Y₃Mg₂CrS₈ (space group R3̄m, no. 166) by r²SCAN => θ_CW -20 K
ordered Hg₀.₅Cd₀.₅Te (space group P3m1, no. 156), Li replacing Hg by DD-RSH-CAM => acceptor level (0/-) above E_v 0.04 eV, acceptor level (0/-) below E_c 0.82 eV
tetragonal TlSe (space group I4/mcm) by r²SCANh => theoretical direct gap E_g^dir 1.42 eV [experimental value: smallest direct gap 0.99 eV (in the basal plane, polarised optical measurement)]
hexagonal Ni₃In, -2.4% uniaxial strain along [1-100], other dimensions held by PET-OMat-S (machine-learned potential) => lowest Γ-point phonon frequency excluding acoustic modes (imaginary reported as negative) 86.25 cm^-1
diarsenic trioxide, neutral O monovacancy (site 2 of 3) in a sheet, 20-atom cell, O-rich by HSE06 => defect formation energy 3.02 eV
bismuth selenite (space group P2₁/c, no. 14), Bi self-interstitial by HSE06 (remark: further charges may be stable) => transition level (3+/+) above E_v 2.61 eV, transition level (3+/+) below E_c 2.17 eV, transition level (+/-) above E_v 2.92 eV, transition level (+/-) below E_c 1.86 eV, double acceptor level (-/2-) above E_v 3.82 eV, double acceptor level (-/2-) below E_c 0.95 eV
Sr₂CuN₂O₈ (space group C2/m, no. 12) by HSE06 => volume per atom 12.9 Å3/atom
Bi₄As₄O₁₁S (space group P1̄, no. 2) by r²SCAN+D4 (remark: without LO-TO splitting) => highest optical phonon frequency at Γ 749 cm^-1